First-principles data

[HSE06] Cs₂SrSnBr₆ (I4/m): calculated minimum direct band gap = 4.00 eV
[r²SCANh] Mg₂SiS₄ (R3̄), no spin: calculated minimum direct band gap = 4.26 eV, mass per unit volume = 1.97 g cm⁻³
[r²SCAN] K₂Sr₂Mo₃O₁₂ (P1), no spin: calculated minimum direct band gap = 4.48 eV
[HSE06] Y₂NCl₃ (P2₁/m): calculated minimum direct band gap = 4.25 eV, mass per unit volume = 3.46 g cm⁻³, energy relative to the most stable decomposition products = 32 meV per atom
[HSE06] BiBO₃ (bismuth orthoborate) (P6₃mc): calculated minimum direct band gap = 4.74 eV
[r²SCANh] LaScH₆ (R3̄): calculated minimum direct band gap = 1.78 eV, mass per unit volume = 4.01 g cm⁻³
[HSE06] BaMg₃TiN₄ (Cm): calculated minimum direct band gap = 3.63 eV
[HSE06] rhombohedral Ba₂BiSbO₆: calculated minimum direct band gap = 4.03 eV, mass per unit volume = 7.46 g cm⁻³, energy relative to the most stable decomposition products = -21 meV per atom
[HSE06] Cs₂AuOH (P2₁/m): calculated minimum direct band gap = 3.25 eV
[HSE06] Cs₂AgScCl₆ (Fm3̄m): calculated minimum direct band gap = 4.91 eV
[HSE06] Rb₂NiP₂ (Pmma): calculated minimum direct band gap = 1.79 eV
[HSE06] KBBF (KBe2(BO3)F2) (R32): calculated minimum direct band gap = 7.86 eV, mass per unit volume = 2.35 g cm⁻³, energy relative to the most stable decomposition products = -35 meV per atom [experimental value: optical gap = 9.7 eV (7 K, lowest), density = 2.41 g/cm³ (single crystal)]
[HSE06] TlFeS₂ (C2/m): calculated minimum direct band gap = 2.44 eV
[HSE06] Mn2OI2 (I4/mmm): calculated minimum direct band gap = 3.49 eV, mass per unit volume = 4.53 g cm⁻³
[HSE06] Cs₂Pd₃S₄ (Fmmm): calculated minimum direct band gap = 2.53 eV
[HSEsol] LuCuS2 (R-3m): calculated minimum direct band gap = 2.87 eV, mass per unit volume = 7.00 g cm⁻³
[r²SCAN+U] MnZrNb2O8 (P2): calculated minimum direct band gap = 2.69 eV
[HSE06] LiGaSiTe4 (I-4): calculated minimum direct band gap = 2.74 eV, mass per unit volume = 4.56 g cm⁻³
[HSE06] SrCaSi (F-43m): calculated minimum direct band gap = 0.90 eV
[HSE06+D3] PbO₂ (lead dioxide) (P4₂/nmc): calculated minimum direct band gap = 0.96 eV, mass per unit volume = 10.60 g cm⁻³, energy relative to the most stable decomposition products = 60 meV per atom [experimental value: PbO2 (plattnerite, P42/mnm): density = 9.64 g/cm³]
[HSE06] KPaO₃ (Pm3̄m): calculated minimum direct band gap = 5.36 eV
[HSE06] LiTeO₂Br (P2₁/m): calculated minimum direct band gap = 3.88 eV
[HSE06] β-barium hexafluorozirconate: calculated minimum direct band gap = 8.77 eV
[HSE06] CaBe(CO₃)₂ (P4̄): calculated minimum direct band gap = 7.22 eV, mass per unit volume = 2.00 g cm⁻³